Computed values

Compound & Space group & Case & experiment & Theory & Remark & Result \\
\hline
Li₂VBr₄ & Cmmm, #65 & - & - & r2SCAN+U & - & valence-band separation Ev1 − Ev2 within the VBM spin channel 0.00 eV \\
Pd₅S₂ & C2/c, #15 & - & - & r²SCAN & - & Pd 4d partial density of states at the Fermi level per eV per Pd atom 0.46; S 3p partial density of states at the Fermi level per eV per S atom 0.52 \\
Pt₂CuAl & P4/mmm, #123 & - & - & PBEsol+SOC & - & ρa(300 K) 15 micro-ohm cm; electrical resistivity along the c axis at 300 K 11 micro-ohm cm \\
orthorhombic copper cadmium germanium sulfide & - & - & - & r2SCAN+SOC & The undoped crystal's own electrons and holes change the coefficient by 10 μV/K or more up to 10¹⁹ per cm³ at 900 K, and the second set's often at heavier doping and lower temperature too. Those values hang on the gap, and on giving electrons and holes the same relaxation time. r2SCAN usually makes a gap too narrow. HSE06 gives these bands a gap of 1.67 eV & S (undoped, 600 K) -520 μV/K; S (undoped, 900 K) -351 μV/K \\
C15 Laves phase CeIr₂ & - & - & - & r²SCAN & the magnetic order is undecided & E(lowest non-FM order) − E(FM) 3 meV per magnetic atom \\
Al₅NAs₄ & Cm, #8 & - & - & r²SCAN & - & length of lattice vector a 12.69 angstrom; cell length b 3.840 angstrom; unit-cell parameter c 9.388 angstrom \\
BaTe₃(101) deposited on BeSe(110) & - & - & - & r2SCAN+rVV10 with HSE06 band edges & - & Ev(film) - Ev(substrate) 0.94 eV; Ec(film) - Ec(substrate) -1.01 eV \\
C₄H₇I₂NS₂ & Cc, #9 & at 10 GPa & C4H7I2NS2 (Cc): a = 16.121, b = 5.95, c = 13.105 Å (293 K, X-ray diffraction, on the paper's own axes) & r2SCAN+D3(BJ) & - & length of lattice vector a 14.49 angstrom; cell length b 5.509 angstrom; unit-cell parameter c 11.19 angstrom; ρ_calc 3.708 g/cc; mean nearest-neighbour (NN) spacing 1.374 angstrom; min. I–1NN distance 2.564 angstrom \\